With r²SCAN+rVV10, we obtain for Tl₈Se₃Br₂ (C2/m, No. 12) a ΔEf of -0.53 eV/atom.
With r²SCAN, we obtain for CuMnAs (P4/nmm) (-2% biaxial strain in the (001) plane) (remark: not the ground state; doubtful: it relaxed to a cell whose proportions differ from the given one's by over 8%) an average volume per atom of 15.0 Å^3/atom.
Calculations on O on the As site (O_As) in Mg₂Si₂AsP₃ (C2, No. 5) (in the growth environment that most promotes this defect) with r²SCAN with HSE06 band edges yield an E_form at the VBM (q = +1) of 1.45 eV, an E_form at the VBM (q = 0) of 2.43 eV and an E_form at the VBM (q = -1) of 3.87 eV.
With mBEEF, we obtain for Se on the O site (Se_O) in rutile VO₂ (1/16 substitution) (remark: doubtful: the cell may not be fully relaxed) an electron spin polarization in an energy window around EF of 95.29 %.
With r²SCAN, we obtain for GaZn₂Cu (Pmmn, No. 59) a L* value of 89, an a* of 1, a b* value of -4 and a chroma (C*ab) of 4.
Calculations on the (001) surface of SnMg₂SiAs₄ (I4̄, No. 82) (a half-occupied layer of As termination above MgSi, from the bulk band edges) with r²SCAN+rVV10 yield an E_vac − E_CBM of 4.03 eV.
With BLYP, we obtain for MnP-type PtGe (Pnma, No. 62) an average volume per atom of 18.2 Å^3/atom. Experiment gives it a volume of 16.14 Å³/atom (diffraction).
With r²SCAN, we obtain for Rh₂NiMo (Pmmn, No. 59) a worst-axis ρ0λ of 19.8 ×10⁻¹⁶ Ω m².
Calculations on MgMn₂B₂O₆ (R3̄, No. 148) (evaluated at temperature T = 300 K) with r²SCAN+U yield a cubic force at classical thermal amplitudes (% of harmonic) of 14, a four-phonon share of heat-carrying phonon scattering in per cent of 14 and a percentage of lattice thermal conductivity from wave-like tunnelling of 10.
Calculations on La2Pd2Ga (P4/mbm) with r²SCAN yield a B0 of 74 GPa.
With r²SCAN, we obtain for Pt₂Pd₇Ba₃ (R3̄m, No. 166) an average volume per atom of 20.5 Å^3/atom.
Calculations on Y2ZrIn3 (P4/mmm) with r²SCAN yield an interband contribution to ε2 at 3 eV of 15 and an interband contribution to ε2 at 5 eV of 8.9.
With r²SCAN, we obtain for Ga₂Fe₃Mn₃ (P4̄m2, No. 115) a largest atomic magnetic moment of 3.55 Bohr magnetons, a μ0M of 0.82 T, a magnitude of the spin polarisation P at the Fermi energy of 32 % and a FM stabilisation energy against the most favourable competing order of -39 meV per magnetic atom.
With r²SCAN, we obtain for Ta₂Ba₃S₇ (I4/mmm, No. 139) an elongation ratio of the Wulff shape of 1, a flatness of the minimum-surface-energy crystal shape of 1.34, a Wulff area fraction of the main facet family of 39 %, a ⟨γ⟩_Wulff of 0.48 J/m^2, an E_form (5 nm NP) of -1.737 eV/atom and a sphericity of the equilibrium crystal shape of 0.88.
With r²SCAN, we obtain for Ga₄Ni₂₄FeGe₃ (Pm3̄m, No. 221) a volumetric mass density of 9.22 g cm⁻³, an energy above the convex hull of competing phases of 7 meV atom⁻¹, a cohesive energy of the solid of 4.60 eV/atom and a density of states at the Fermi level of 0.62 per eV per atom.
With r²SCAN shifted to the HSE06 gap, we obtain for Cu₂BaCs₂F₇ (I4/mmm, No. 139) a theoretical absorption onset energy minus bandgap of 0.11 eV, a photon energy at which the direct absorption coefficient reaches 10 μm⁻¹ of 0.69 eV, an optical absorption coefficient for vertical transitions at a wavelength of 589 nm of 0.28 per μm and an ideal solar cell efficiency for a 0.5 μm thick absorber with direct absorption only of 13.0 %.
With r²SCAN+U and HSE06, we obtain for MnGeTeO₆ (P312, No. 149) (remark: signs depend on the cell's orientation) a piezo constant e14 of -0.07 C/m² and a piezo constant e22 of -0.02 C/m².
With HSE06+SOC, we obtain for holes in MgMoO4 (C2/c) a S at carrier concentration 1e+18 cm⁻³ and T = 600 K of 684 uV/K, a S at carrier concentration 1e+19 cm⁻³ and T = 600 K of 486 uV/K, a S at carrier concentration 1e+20 cm⁻³ and T = 600 K of 289 uV/K and a S at carrier concentration 1e+21 cm⁻³ and T = 600 K of 113 uV/K.
With r²SCAN, we obtain for HfAuIn (F-43m) a splitting of the top two valence bands of 0.00 eV.
Calculations on NpLiSbS₄ (Imma, No. 74) with r²SCAN+rVV10 yield a zz component of the Li electric-field-gradient tensor in its principal axis system of 0.011 ×10²¹ V/m², an EFG asymmetry parameter η at the Li site of 0.71, a Li quadrupolar coupling magnitude of 0.011 MHz, a position of the highest-frequency peak in the lithium NQR spectrum of 0.006 MHz, a zz component of the Sb electric-field-gradient tensor in its principal axis system of -3.77 ×10²¹ V/m² and an EFG asymmetry parameter η at the Sb site of 0.96.
Calculations on Ti₄CuSe₈ (F4̄3m, No. 216) with r²SCAN yield a net magnetic moment μ of 0.05 μB per atom.
Calculations on In₂RuZr₆ (P6̄2m, No. 189) with r²SCAN yield a real part of the dielectric constant at a wavelength of 633 nm of 2.3 and an ε″(633 nm) of 18.
Calculations on TaN on CdS (0001̄) with r²SCAN with HSE06 band edges (remark: this method failed a lab check: a barrier's change between two contacts on one III–V crystal; this method failed a lab check: a barrier's change between two nitrides or other such compounds on Si or Ge) yield a Schottky barrier to the conduction band of -0.107 eV and a Schottky barrier to the valence band of 2.27 eV.
Calculations on Co₂LaGe₂ (I4/mmm, No. 139) with PET-OMat-S (machine-learned potential) yield a min. optical phonon freq. at Γ (imag. as negative) of 123.4 cm-1.
Calculations on Sn₃ZnCs₂Se₈ (P2₁2₁2₁, No. 19) with revPBE+D3 yield an average volume per atom of 31.8 Å^3/atom. As measured, it has a volume of 32.44 Å³/atom (293 K, diffraction).
Calculations on Pd₄Si (Cmmm, No. 65) with r²SCAN yield a B0 of 176 GPa. In the lab, Pd4Si (amorphous) shows a bulk modulus of 180 GPa.
With HSE, we obtain for PuSrO₂I (P2₁/m, No. 11) a theoretical band gap Eg of 2.91 eV.
With r²SCAN+rVV10, we obtain for MgCaCs₂As₂ (P4̄m2, No. 115) an energy above the hull (EAH) of 15 meV atom⁻¹, a cohesive energy of the solid of 2.91 eV/atom and a volumetric mass density of 4.01 g cm⁻³.
Calculations on Al on Ge's site next to interstitial F in diamond-cubic Ge (Fd-3m) with r²SCAN yield a (0/-2) defect level above the top of the valence band of 0.35 eV.
Calculations on Al₇Cu₅Ca (Imm2, No. 44) with r²SCAN yield a 44 component of the elastic stiffness tensor in Voigt notation of 71.8 GPa, a 55 component of the elastic stiffness tensor in Voigt notation of 74.6 GPa and a 66 component of the elastic stiffness tensor in Voigt notation of 76.6 GPa.
Calculations on AlGa₃N₄ (P4̄3m, No. 215) with HSE yield a theoretical band gap Eg of 3.63 eV. When AlGa3N4 (alloy, P63mc) is measured, the band gap is 3.95 eV (film, 106 nm, 300 K, spectroscopic ellipsometry).
With r²SCAN, we obtain for ZnCo₂Cr (P4/mmm, No. 123) a B0 of 142 GPa.